r2SCAN+rVV10 predicts that orthorhombic Ba₃GeI₂ (Fddd) has a bulk modulus of 22 GPa.
r2SCAN+U predicts that triclinic Cu₂MnAs₂O₈ (P-1) has a bulk modulus of 100 GPa.
In the lab, GaTi2N (P63/mmc) shows a bulk modulus of 189 GPa (powder, synchrotron XRD in a diamond anvil cell to 50 GPa). DFT (PBEsol) predicts that GaTi₂N MAX phase has a bulk modulus of 172 GPa.
r2SCAN meta-GGA gives rhombohedral ZrHf₃MgCa₃O₁₂ (R3) a bulk modulus of 143 GPa.
DFT (PBEsol) predicts that trigonal Mo₄NbZr (P-3m1) has a bulk modulus of 220 GPa.
r2SCAN+rVV10 gives tetragonal Sn₂HgMgAs₄ (I-4) a bulk modulus of 56 GPa.
r2SCAN meta-GGA gives hexagonal ScRbO₂ (P6₃/mmc) a bulk modulus of 106 GPa.
r2SCAN+rVV10 gives monoclinic LaCa₃Sr₂Te₆ (C2/m) a bulk modulus of 43 GPa.
r2SCAN meta-GGA predicts that orthorhombic PdErSi (Pmmn) has a bulk modulus of 125 GPa.
r2SCAN meta-GGA gives orthorhombic WFr₃H₇ (Fmm2) a bulk modulus of 20 GPa.
r2SCAN+rVV10 gives Be2(BO3)(OH)·H2O (P1) a bulk modulus of 81 GPa.
r2SCAN+rVV10 predicts that triclinic C₂₀H₂₀CdN₂O₈ (P-1) has a bulk modulus of 21 GPa.
SevenNet-l3i5 (machine-learned potential) predicts that hexagonal Zn₄PtSr (P-6m2) has a bulk modulus of 68 GPa.
PET-OMat-S (machine-learned potential) predicts that ZrNbV2N4 (Pmm2) has a bulk modulus of 285 GPa.
PET-MAD-S 1.6 (machine-learned potential) predicts that orthorhombic Al₅RuTi₂ (Cmmm) has a bulk modulus of 121 GPa.
DFT (PBEsol) predicts that orthorhombic ordered AlSb₀.₂₅As₀.₇₅ (Amm2) has a bulk modulus of 66 GPa.
DFT-LDA gives Cs4AuCl3 (Pm-3m) a bulk modulus of 18 GPa.
r2SCAN meta-GGA gives orthorhombic VLiN₂ (Pna2₁) a bulk modulus of 87 GPa.
r2SCAN meta-GGA predicts that Hf4GaAsN2 (P-6m2) has a bulk modulus of 175 GPa.
r2SCAN+U predicts that monoclinic Sc₂NiB₄O₁₀ (P2₁/c) has a bulk modulus of 210 GPa.
r2SCAN meta-GGA predicts that hexagonal Ga₄MgLa (P6/mmm) has a bulk modulus of 68 GPa.
DFT (PBEsol) predicts that Ni2AgAl3 (P4/mmm) has a bulk modulus of 144 GPa.
r2SCAN+rVV10 predicts that monoclinic PtGeSe₄ (C2/m) has a bulk modulus of 45 GPa.
r2SCAN meta-GGA gives MgGa6Al5 (C2/m) a bulk modulus of 68 GPa.